Table 4. First electron affinity of some elements
Element	EA (kJ/mol)
radon	unbound
thorium	59
uranium	30